r2SCAN with HSE06 band edges predicts that F on Se's site in Ag2PSe3 (P212121) (site 4a at 0.24 0.2 0.79, in the growth that favours it most) has a formation energy with Fermi level at valence band top (charge +1) of 0.47 eV and a formation energy with Fermi level at valence band top (charge -1) of 2.21 eV. r2SCAN with HSE06 band edges predicts that Cl on O's site in MgZn3O4 (Cm) (site 2a at 0.31 0 0.3) has a transition level above valence band (+1/0) of 3.02 eV and a transition level below conduction band (+1/0) of 0.05 eV. r²SCAN predicts that the (1 0 1) SrAg$_2$GeF$_8$ surface (#10) (terminated by F over F) has an outer atoms move out from slab middle (F) of -0.72 Å. r2SCAN+rVV10 gives C$_{11}$H$_{10}$Cu$_2$I$_2$N$_2$S (#2) an electron mass within layers of 1.6 m_e, an electron density of states mass of 5.4 m_e, an effective density of conduction states at 300 K of 3.1e+20 per cm³, a distance to the next conduction band of 0.14 eV, a hole mass of 12 m_e and a hole mass within layers of 11 m_e. r2SCAN+U gives the manganese tin fluoride MnSnF$_4$ (#15) an electron density of states mass of 0.53 m_e, an effective density of conduction states at 300 K of 9.6e+18 per cm³, a distance to the next conduction band of its spin of 1.35 eV, a hole mass of 6.3 m_e, a hole density of states mass of 6.7 m_e and an effective density of valence states at 300 K of 4.4e+20 per cm³. optPBE-vdW predicts that ZrHf2Ru (P4mm) (on the lattice of ZrTa2Ru) has a density of states within about 0.2 eV of the Fermi level of 1.053 states/eV per atom and a mean Fermi velocity of 3.846 10⁵ m/s. r2SCAN+rVV10 predicts that SrCuSF (#129) has a shear modulus of 39 GPa and a Young's modulus of 101 GPa. r²SCAN predicts that SiBr$_2$Cl$_2$ (#14) has an electronic permittivity by r2SCAN of 2.74. GGA-PBEsol predicts that In$_5$Ga$_2$P$_5$As$_2$ (#160) (at p = 3 GPa) has a lowest optical phonon at the zone centre (negative if imaginary) of 28.31 cm⁻¹. r²SCAN gives the barium niobium oxide Ba$_2$Nb$_{15}$O$_{32}$ (#148) a formation energy of -2.89 eV/atom. Experiment gives CrNb3S6 (P6322) a saturation moment per atom of 0.32 μB (hexagonal Nb3CoS6 type, single crystal, 2 K, SQUID magnetometry). r²SCAN predicts that the chromium niobium sulfide CrNb$_3$S$_6$ (#182) has a magnetisation of 0.20 T and a spin polarisation at Fermi level of 88 %. r²SCAN predicts that ordered MgS$_{0.25}$Se$_{0.75}$ (#221) (at p = 12 GPa) has a volume of 17.3 Å³/atom.